Computed values

Q: What does r2SCAN meta-GGA give for wurtzite-derived ZnSiN₂ (temperature: 300)?
A: The κL along c at room temperature (r2SCAN-BTE) is 59.75 W m-1 K-1.

Task: estimate the r2SCAN+rVV10 result for Cu2InAlSe4 (I-4) (temperature: 300, grain: 20).
Answer: κL along c at room temperature (r2SCAN-BTE) 5.44 W m-1 K-1

Q: What does r2SCAN meta-GGA give for hexagonal Al₃Si₉O₃N₁₃ (No. 176) (temperature: 300, grain: 20)?
A: The κL along c at room temperature (r2SCAN-BTE) is 137.85 W m-1 K-1.

Task: estimate the r2SCAN meta-GGA result for GaP (temperature: 300).
Answer: κL along c at room temperature (r2SCAN-BTE) 102.16 W m-1 K-1 and lattice thermal conductivity enhancement on isotopic purification at room temperature (r2SCAN) 10.68 %
In the lab, it shows a thermal conductivity of 77 W/(m K) (300 K, handbook value).

Q: What does r2SCAN+rVV10 give for trigonal GaInSiSe₂ (No. 156) (temperature: 300)?
A: The κL along c at room temperature (r2SCAN-BTE) is 0.75 W m-1 K-1.

Task: estimate the r2SCAN meta-GGA result for monoclinic GaLa₂N₃ (No. 15) (temperature: 300).
Answer: κL along c at room temperature (r2SCAN-BTE) 2.81 W m-1 K-1

Q: What does r2SCAN meta-GGA give for monoclinic Ga₅Sc₃O₁₂ (No. 6) (temperature: 300)?
A: The κL along c at room temperature (r2SCAN-BTE) is 10.50 W m-1 K-1.

Task: estimate the r2SCAN meta-GGA result for AuScO2 (R-3m) (temperature: 300).
Answer: κL along c at room temperature (r2SCAN-BTE) 22.04 W m-1 K-1

Q: What does r2SCAN+rVV10 give for tetragonal SnZnN₂ (No. 115) (temperature: 300)?
A: The κL along c at room temperature (r2SCAN-BTE) is 57.49 W m-1 K-1 and the gain in phonon thermal conductivity at room temperature on removing isotope scattering (r2SCAN with a dispersion correction) is 21.0 %.

Task: estimate the r2SCAN meta-GGA result for GaAl4N5 (P3m1) (temperature: 300, grain: 20).
Answer: κL along c at room temperature (r2SCAN-BTE) 58.02 W m-1 K-1

Task: estimate the r2SCAN+rVV10 result for Mg6As3P (P-3m1) (temperature: 300).
Answer: κL along c at room temperature (r2SCAN-BTE) 1.39 W m-1 K-1

Q: What does r2SCAN+D4 give for 2H-MoSe2 (P63/mmc) (temperature: 300)?
A: The κL along c at room temperature (r2SCAN-BTE) is 2.37 W m-1 K-1 and the gain in phonon thermal conductivity at room temperature on removing isotope scattering (r2SCAN with a dispersion correction) is 7.8 %.
In the lab, it shows a thermal conductivity of 2.5 W/(m K) (along c, 295 K, time-domain thermoreflectance).